compound  expt.  theory  density of states within about 0.2 eV of the Fermi energy [states/eV per atom]  average vF [10⁵ m/s]  orientationally averaged unscreened plasma frequency [eV]  ρ0λ averaged over transport directions [10⁻¹⁶ Ω m²]
Pt  plasma energy 5.15 eV (Drude fit by eye to infrared optical constants)  DFT (r2SCAN)  1.742  4.293  8.881  3.594